Simulation summary

Within DFT (PBEsol), Al5 Ta1 Ti2 (space group P4/mmm) is found to have a C33 of 219.3 GPa, a C44 of 101.1 GPa, a Poisson's ratio (Voigt–Reuss–Hill average) of 0.228, a longitudinal wave speed cL in a polycrystal of 6.578 km/s, a polycrystalline transverse sound velocity of 3.904 km/s and a Debye temperature derived from elastic moduli of 513.4 K. rutile germania (space group P42/mnm) (+0.75% biaxial strain parallel to (001)) was studied in DFT (PBEsol), where its C33 equals 537.3 GPa, its C44 equals 135.8 GPa, its strain energy equals 1.079 meV/atom, its average in-plane normal stress (+ tensile, − compressive) equals 2.534 GPa, its Poisson's ratio (Voigt–Reuss–Hill average) equals 0.250 and its longitudinal wave speed cL in a polycrystal equals 7.958 km/s. In the lab, unstrained GeO2 (P42/mnm) shows a C33 of 599.4 GPa (single crystal, ultrasonics). In the lab, unstrained GeO2 (rutile structure, P42/mnm) shows a C44 of 161.5 GPa (298 K). In the lab, unstrained GeO2 (rutile, P42/mnm) shows a Poisson's ratio of 0.256 (293 K, Hill average of single-crystal elastic constants, ultrasonic pulse) and a longitudinal speed of sound of 8.56 km/s (298 K). Within DFT (PBEsol), B3As2Sb (space group I-4m2) is found to have a C33 of 244.6 GPa, a C44 of 126.7 GPa, a Poisson's ratio (Voigt–Reuss–Hill average) of 0.166, a Vickers hardness (empirical model) of 16.42 GPa, a longitudinal wave speed cL in a polycrystal of 6.960 km/s and a polycrystalline transverse sound velocity of 4.405 km/s. PbFCl-type BaFI was studied in DFT (PBEsol), where its C33 equals 34.86 GPa, its C44 equals 21.39 GPa, its Poisson's ratio (Voigt–Reuss–Hill average) equals 0.284, its longitudinal wave speed cL in a polycrystal equals 3.170 km/s, its polycrystalline transverse sound velocity equals 1.742 km/s and its Debye temperature derived from elastic moduli equals 190.3 K. Experimentally, it has a C33 of 31.9 GPa (sound velocities) and a C44 of 19.2 GPa (sound velocities). Ge4 Ti2 W1 Zr1 (space group I-4m2) was studied in DFT (PBEsol), where its C33 equals 328.3 GPa, its C44 equals 7.03 GPa and its Poisson's ratio (Voigt–Reuss–Hill average) equals 0.373. Within r2SCAN meta-GGA, Al2 C2 Ti3 W1 (space group P3m1) is found to have a C33 of 315.0 GPa, a C44 of 136.6 GPa, a Poisson's ratio (Voigt–Reuss–Hill average) of 0.191, a longitudinal wave speed cL in a polycrystal of 7.408 km/s, a polycrystalline transverse sound velocity of 4.580 km/s and a Debye temperature derived from elastic moduli of 630.8 K. Within DFT (PBEsol), ordered ZnS0.5Te0.5 (space group P3m1) is found to have a C33 of 121.8 GPa, a C44 of 21.74 GPa, a Poisson's ratio (Voigt–Reuss–Hill average) of 0.305, a longitudinal wave speed cL in a polycrystal of 4.320 km/s, a polycrystalline transverse sound velocity of 2.288 km/s and a Debye temperature derived from elastic moduli of 266.0 K. beta-cristobalite silicon dioxide (space group I-42d) was studied in DFT (PBEsol), where its C33 equals 83.76 GPa, its C44 equals 21.28 GPa, its Poisson's ratio (Voigt–Reuss–Hill average) equals 0.056, its longitudinal wave speed cL in a polycrystal equals 5.319 km/s, its polycrystalline transverse sound velocity equals 3.647 km/s and its Debye temperature derived from elastic moduli equals 478.1 K. Experimentally, SiO2 (amorphous) has a Poisson's ratio of 0.17 (glass) and a transverse speed of sound of 3700 m/s. Experimentally, SiO2 (quartz, P3121) has a longitudinal speed of sound of 6.05 km/s (isotropic average) and a Debye temperature of 570 K (298 K, from elastic constants, from room-temperature elastic constants). C1 Hf1 N2 Ti2 (space group P3m1) was studied in DFT (PBEsol), where its C33 equals 498.9 GPa, its C44 equals 208.8 GPa, its Drude ħω_p (rms average over x, y and z) equals 5.960 eV, its ωp (basal plane) equals 6.135 eV, its Drude plasma energy ħω_p along the c axis equals 5.595 eV and its mean ρ0 × λ over crystal directions equals 9.013 10⁻¹⁶ Ω m². Within r2SCAN meta-GGA, C3 Ta1 W2 (space group P-6m2) is found to have a C33 of 912.8 GPa, a C44 of 222.3 GPa, a Drude ħω_p (rms average over x, y and z) of 4.056 eV, an ωp (basal plane) of 4.783 eV, a Drude plasma energy ħω_p along the c axis of 1.898 eV and a mean ρ0 × λ over crystal directions of 14.23 10⁻¹⁶ Ω m². Within DFT (PBEsol), Si4 V1 W1 (space group P4/mmm) is found to have a C33 of 492.9 GPa, a C44 of 217.1 GPa, a Poisson's ratio (Voigt–Reuss–Hill average) of 0.171, a longitudinal wave speed cL in a polycrystal of 7.726 km/s, a polycrystalline transverse sound velocity of 4.866 km/s and a Debye temperature derived from elastic moduli of 678.9 K. PbTiO3 (space group P4mm) was studied in DFT (PBEsol), where its C33 equals 55.81 GPa, its C44 equals 57.65 GPa, its Poisson's ratio (Voigt–Reuss–Hill average) equals 0.261, its longitudinal wave speed cL in a polycrystal equals 4.322 km/s, its polycrystalline transverse sound velocity equals 2.456 km/s and its Debye temperature derived from elastic moduli equals 350.0 K. As measured, PbTiO3 (P4mm) has a C33 of 70 GPa (single crystal, Brillouin scattering), a C44 of 69 GPa (tetragonal), a Poisson's ratio of 0.2 (perovskite, ceramic, approximate) and a Debye temperature of 337 K (polycrystal, calorimetric, specific heat). Within DFT (PBEsol), Al2 N3 Sc1 (space group P3m1) is found to have a C33 of 374.2 GPa, a C44 of 27.94 GPa, a Poisson's ratio (Voigt–Reuss–Hill average) of 0.346, a longitudinal wave speed cL in a polycrystal of 8.782 km/s, a polycrystalline transverse sound velocity of 4.259 km/s and a Debye temperature derived from elastic moduli of 627.6 K. Within DFT (PBEsol), Al1 Ga2 In1 P4 (space group P-42m) is found to have a C33 of 123.4 GPa, a C44 of 56.97 GPa, a Poisson's ratio (Voigt–Reuss–Hill average) of 0.266, a Vickers hardness (empirical model) of 6.676 GPa, a longitudinal wave speed cL in a polycrystal of 5.944 km/s and a polycrystalline transverse sound velocity of 3.356 km/s. ordered Mg0.5Zn0.5O (space group R3m) was studied in DFT (PBEsol), where its C33 equals 223.6 GPa, its C44 equals 36.23 GPa, its Poisson's ratio (Voigt–Reuss–Hill average) equals 0.355, its longitudinal wave speed cL in a polycrystal equals 6.678 km/s, its polycrystalline transverse sound velocity equals 3.169 km/s and its Debye temperature derived from elastic moduli equals 465.5 K. C1 N1 Na1 O1 (space group R3m) was studied in DFT (PBEsol), where its C33 equals 94.21 GPa, its C44 equals 0.49 GPa and its Poisson's ratio (Voigt–Reuss–Hill average) equals 0.406. Within DFT (PBEsol), C2 Hf2 N1 Zr1 (space group P-3m1) is found to have a C33 of 488.4 GPa, a C44 of 200.4 GPa, a Drude ħω_p (rms average over x, y and z) of 5.283 eV, an ωp (basal plane) of 5.757 eV, a Drude plasma energy ħω_p along the c axis of 4.175 eV and a mean ρ0 × λ over crystal directions of 15.69 10⁻¹⁶ Ω m². AlB2-type hafnium diboride was studied in DFT (PBEsol), where its C33 equals 478.1 GPa, its C44 equals 279.9 GPa, its Poisson's ratio (Voigt–Reuss–Hill average) equals 0.134, its longitudinal wave speed cL in a polycrystal equals 7.316 km/s, its polycrystalline transverse sound velocity equals 4.756 km/s and its Debye temperature derived from elastic moduli equals 727.3 K. When it is measured, the Poisson's ratio is 0.12 (AlB2 type) and the Debye temperature is 499 K (calorimetric, low-temperature heat capacity). Cd1 S2 Te1 Zn2 (space group P3m1) was studied in DFT (PBEsol), where its C33 equals 108.6 GPa, its C44 equals 20.23 GPa, its Poisson's ratio (Voigt–Reuss–Hill average) equals 0.329, its longitudinal wave speed cL in a polycrystal equals 4.277 km/s, its polycrystalline transverse sound velocity equals 2.161 km/s and its Debye temperature derived from elastic moduli equals 250.3 K. Ga1 In2 N3 (space group P-3m1) was studied in DFT (PBEsol), where its C33 equals 390.5 GPa, its C44 equals 103.2 GPa, its Poisson's ratio (Voigt–Reuss–Hill average) equals 0.284, its longitudinal wave speed cL in a polycrystal equals 6.256 km/s, its polycrystalline transverse sound velocity equals 3.434 km/s and its Debye temperature derived from elastic moduli equals 505.6 K. Within DFT (PBEsol), 2H-zinc sulphide (+3% biaxial strain parallel to (0001)) is found to have a C33 of 130.2 GPa, a C44 of 29.26 GPa, a strain energy of 14.49 meV/atom, an average in-plane normal stress (+ tensile, − compressive) of 4.328 GPa, a Poisson's ratio (Voigt–Reuss–Hill average) of 0.284 and a longitudinal wave speed cL in a polycrystal of 5.205 km/s. In experiments on unstrained ZnS (P63mc), the C33 is 140.8 GPa, the C44 is 28.6 GPa and the Poisson's ratio is 0.31 (single crystal). In experiments on unstrained ZnS (sphalerite, F-43m), the longitudinal speed of sound is 5.38 km/s. barium carbonate (space group R3m) (uniaxial [0001] strain of +4.5%) was studied in DFT (PBEsol), where its C33 equals 43.66 GPa, its C44 equals 19.15 GPa, its strain energy equals 2.012 meV/atom, its uniaxial tensile stress (negative in compression) equals 1.167 GPa, its Poisson's ratio (Voigt–Reuss–Hill average) equals 0.290 and its longitudinal wave speed cL in a polycrystal equals 4.302 km/s. Ta2Nb3 (space group R-3m) was studied in DFT (PBEsol), where its C33 equals 263.1 GPa, its C44 equals 59.68 GPa, its Drude ħω_p (rms average over x, y and z) equals 7.346 eV, its ωp (basal plane) equals 7.457 eV, its Drude plasma energy ħω_p along the c axis equals 7.117 eV and its mean ρ0 × λ over crystal directions equals 5.376 10⁻¹⁶ Ω m². Cu1 Ir1 (space group P-6m2) was studied in DFT (PBEsol), where its C33 equals 398.3 GPa, its C44 equals 62.78 GPa, its Poisson's ratio (Voigt–Reuss–Hill average) equals 0.336, its longitudinal wave speed cL in a polycrystal equals 4.943 km/s, its polycrystalline transverse sound velocity equals 2.454 km/s and its Debye temperature derived from elastic moduli equals 348.4 K. Within r2SCAN meta-GGA, Nb1 W4 (space group R-3m) is found to have a C33 of 452.4 GPa, a C44 of 147.2 GPa, a Drude ħω_p (rms average over x, y and z) of 7.002 eV, an ωp (basal plane) of 6.973 eV, a Drude plasma energy ħω_p along the c axis of 7.060 eV and a mean ρ0 × λ over crystal directions of 9.583 10⁻¹⁶ Ω m². AlB2-type TiB2 (space group P6/mmm) was studied in DFT (PBEsol), where its C33 equals 474.3 GPa, its C44 equals 276.3 GPa, its Poisson's ratio (Voigt–Reuss–Hill average) equals 0.119, its longitudinal wave speed cL in a polycrystal equals 11.68 km/s, its polycrystalline transverse sound velocity equals 7.681 km/s and its Debye temperature derived from elastic moduli equals 1233 K. Experimentally, it has a C33 of 440 GPa (single crystal), a C44 of 262.6 GPa (single crystal, 300 K), a Poisson's ratio of 0.11 (AlB2 type), a longitudinal speed of sound of 10850 m/s (ceramic, ultrasonic), a transverse speed of sound of 7450 m/s, or 7.45 km/s (ceramic, ultrasonic) and a Debye temperature of 1217 K (from elastic constants, resonant ultrasound spectroscopy). Within DFT (PBEsol), ordered Si0.5Ge0.5 (space group P-6m2) (+1.2% biaxial strain parallel to (0001)) is found to have a C33 of 181.5 GPa, a C44 of 43.46 GPa, a strain energy of 3.568 meV/atom, an average in-plane normal stress (+ tensile, − compressive) of 2.279 GPa, a Poisson's ratio (Voigt–Reuss–Hill average) of 0.204 and a longitudinal wave speed cL in a polycrystal of 6.179 km/s. Within DFT (PBEsol), delafossite CuInO2 (space group R-3m) (at 3 GPa) is found to have a C33 of 370.5 GPa, a C44 of 15.21 GPa, a Poisson's ratio (Voigt–Reuss–Hill average) of 0.390, a longitudinal wave speed cL in a polycrystal of 5.489 km/s, a polycrystalline transverse sound velocity of 2.335 km/s and a Debye temperature derived from elastic moduli of 332.1 K. akimotoite (magnesium metasilicate) (under 12 GPa) was studied in DFT (PBEsol), where its C33 equals 419.1 GPa, its C44 equals 128.2 GPa, its Poisson's ratio (Voigt–Reuss–Hill average) equals 0.262, its longitudinal wave speed cL in a polycrystal equals 10.60 km/s, its polycrystalline transverse sound velocity equals 6.022 km/s and its Debye temperature derived from elastic moduli equals 981.4 K. In experiments on MgSiO3 (R-3) at ambient pressure, the transverse speed of sound is 5.84 km/s (Brillouin scattering). In experiments on MgSiO3 (akimotoite, R-3) at ambient pressure, the Poisson's ratio is 0.24 and the longitudinal speed of sound is 10.1 km/s. In experiments on MgSiO3 (ilmenite, R-3) at ambient pressure, the C33 is 382 GPa (single crystal), the C44 is 106 GPa (single crystal) and the Debye temperature is 943 K (from elastic constants, from room-temperature mean sound velocity). Within DFT (PBEsol), chalcopyrite AGSe is found to have a C33 of 71.31 GPa, a C44 of 23.55 GPa, a Poisson's ratio (Voigt–Reuss–Hill average) of 0.361, a longitudinal wave speed cL in a polycrystal of 3.864 km/s, a polycrystalline transverse sound velocity of 1.804 km/s and a Debye temperature derived from elastic moduli of 208.8 K. In the lab, it shows a C33 of 70.7 GPa (inelastic neutron scattering), a C44 of 21.2 GPa (inelastic neutron scattering) and a Debye temperature of 156 K (chalcopyrite). rorisite (CaFCl) (space group P4/nmm) was studied in DFT (PBEsol), where its C33 equals 68.52 GPa, its C44 equals 34.15 GPa, its Poisson's ratio (Voigt–Reuss–Hill average) equals 0.285, its longitudinal wave speed cL in a polycrystal equals 5.602 km/s, its polycrystalline transverse sound velocity equals 3.073 km/s and its Debye temperature derived from elastic moduli equals 399.5 K. C3 Hf2 Ta1 (space group P-3m1) was studied in r2SCAN meta-GGA, where its C33 equals 549.7 GPa, its C44 equals 226.9 GPa, its Drude ħω_p (rms average over x, y and z) equals 5.267 eV, its ωp (basal plane) equals 5.379 eV, its Drude plasma energy ħω_p along the c axis equals 5.037 eV and its mean ρ0 × λ over crystal directions equals 14.02 10⁻¹⁶ Ω m².